According to HSE06 hybrid DFT, C13H13ClN4O6 (space group P-1) has a theoretical band gap of 3.39 eV.
At the r2SCAN+rVV10 level, La2Zr2O7 (space group C2/m) shows a theoretical band gap of 4.48 eV.
According to r2SCAN meta-GGA, Mg2CdH6 (space group Fm-3m) has a theoretical band gap of 0.00 eV.
At the r2SCAN+rVV10 level, CdInPS (space group R3m) shows a theoretical band gap of 1.14 eV.
At the HSE06 hybrid DFT level, FrMoBr6 (space group C2/c) shows a theoretical band gap of 0.91 eV.
According to HSE06 hybrid DFT, C14H22N2NiO4S4 (space group P-1) has a theoretical band gap of 2.67 eV.
According to HSE06 hybrid DFT, LiBa2TcN4 (space group P2_1/m) has a theoretical band gap of 2.48 eV.
At the HSE06 hybrid DFT level, Cs2Mo4O13 (space group P-1) shows a theoretical band gap of 4.61 eV.
According to GW (G₀W₀@r2SCAN), brannerite-type MgV2O6 (space group C2/m) has a theoretical band gap of 4.90 eV.
At the HSE06 hybrid DFT level, BaCoNbO5 (space group C2/c) shows a theoretical band gap of 2.66 eV.
According to HSE06 hybrid DFT, Ga2AlAsSe3 (space group Cm) has a theoretical band gap of 1.60 eV.
According to HSE06 hybrid DFT, HP2-SiS2 has a theoretical band gap of 3.86 eV.
According to HSE06 hybrid DFT, Gd3BiO4I4 (space group Amm2) has a theoretical band gap of 3.91 eV.
At the DFT-LDA level, Ti2PdZn (space group I4/mmm) shows a theoretical band gap of 0.00 eV.
At the HSEsol level, SrCu2In2 (space group I4/mmm) shows a theoretical band gap of 0.00 eV.
When In2O3 (Ia-3) is measured, the band gap is 2.7 eV (300 K, indirect). At the GW (G₀W₀@r2SCAN) level, In2O3 (space group Ima2) shows a theoretical band gap of 2.00 eV.
In the lab, bulk Cu4Al3 (monoclinic) shows a band gap of 0 eV (metallic, no gap). According to HSE06 hybrid DFT, Cu4Al3(11-20) (space group R3m) (5.4 Å thick) has a theoretical band gap of 0.00 eV.
At the TM level, Pd2TeSeS2 (space group P1) (P1 chemical order, 67% hetero-pairs) shows a theoretical band gap of 0.41 eV.
According to HISS, Pd4NiCoSn2 (space group Pmmm) has a theoretical band gap of 0.00 eV.
At the r2SCAN+rVV10 level, YSb3Se6 (space group P21/m) shows a theoretical band gap of 0.97 eV.
At the HSEsol level, α′-Ag3In (space group Pm-3m) shows a theoretical band gap of 0.00 eV.
Measurements on ZrGe2 (oC12 (ZrSi2), Cmcm) find a band gap of 0 eV (a metal, no gap). According to HISS, ZrGe2 (space group P21/m) has a theoretical band gap of 0.00 eV.
According to HSE06 hybrid DFT, MoTeSe (space group R3m) has a theoretical band gap of 1.17 eV.
At the HSE06 hybrid DFT level, AlW4S8 (space group F-43m) shows a theoretical band gap of 0.46 eV.
As measured, ZrB (cubic, Fm-3m) has a band gap of 0 eV (a metal, no gap). At the mBEEF level, ZrB (space group Pnma) shows a theoretical band gap of 0.00 eV.
At the optB86b-vdW level, Y3LiNiCuAl3 (space group P-6) shows a theoretical band gap of 0.00 eV.
At the HSE06 hybrid DFT level, Mn3CrO8 (space group P63mc) shows a theoretical band gap of 2.01 eV.
At the HSE06 hybrid DFT level, KTl2BSe3 (space group P2_1/m) shows a theoretical band gap of 1.53 eV.
As measured, ZnTe (sphalerite, F-43m) has a band gap of 2.25 eV (at Γ). According to HSE06 hybrid DFT, ZnTe (space group P6_422) has a theoretical band gap of 1.44 eV.
At the HSE12s level, Rb3AgTe (space group P6_3/m) shows a theoretical band gap of 0.00 eV.
As measured, unstrained Fe (Im-3m) has a band gap of 0 eV (a metal, no gap). At the r2SCAN-L level, Fe (space group Fm-3m) (strained +2.4% in shear between [001] and [110]) shows a theoretical band gap of 0.00 eV.
At the HSE06 hybrid DFT level, C8H12MnN10O2 (space group Cc) shows a theoretical band gap of 4.46 eV.